Experiment gives ZrNi2Sn (Fm-3m) a Sommerfeld coefficient of 8.36 mJ/(mol K²) (Heusler). PBEsol+DMFT predicts that Heusler ZrNi2Sn has an electronic heat capacity coefficient γ of 5.648 mJ/(mol K²).
As measured, unstrained NiSi (Pnma) has a Sommerfeld coefficient of 1.73 mJ/(mol K²). PBEsol+DMFT predicts that ε-FeSi-type NiSi (-2.4% uniaxial deformation along [001]) has an electronic heat capacity coefficient γ of 1.236 mJ/(mol K²).
PBEsol+DMFT predicts that Ni1 P1 W1 (P-62m, no. 189) has an electronic heat capacity coefficient γ of 6.843 mJ/(mol K²).
PBEsol+DMFT gives MnFeCo6 (Cmmm) an electronic heat capacity coefficient γ of 79.872 mJ/(mol K²).
PBEsol+DMFT gives Co2 Ge2 Si1 (P-3m1, no. 164) an electronic heat capacity coefficient γ of 6.770 mJ/(mol K²).
PBEsol+DMFT predicts that NiCu2Sn4 (C2/m) has an electronic heat capacity coefficient γ of 6.251 mJ/(mol K²).
PBEsol+DMFT predicts that Ni2 Pd1 Pt1 (P4/mmm, no. 123) has an electronic heat capacity coefficient γ of 38.948 mJ/(mol K²).
PBEsol+DMFT gives B2 Fe5 Si1 (I4/mcm, no. 140) an electronic heat capacity coefficient γ of 70.856 mJ/(mol K²).
PBEsol+DMFT gives NbSn (P213) an electronic heat capacity coefficient γ of 2.656 mJ/(mol K²).
PBEsol+DMFT predicts that Co2 La2 Pb1 Si1 (P4mm, no. 99) has an electronic heat capacity coefficient γ of 61.62 mJ/(mol K²).
PBEsol+DMFT predicts that Mo1 Ta6 (I4/mmm, no. 139) (at a pressure of 3 GPa) has an electronic heat capacity coefficient γ of 20.986 mJ/(mol K²).
PBEsol+DMFT gives TiGe (P21/m) an electronic heat capacity coefficient γ of 2.654 mJ/(mol K²).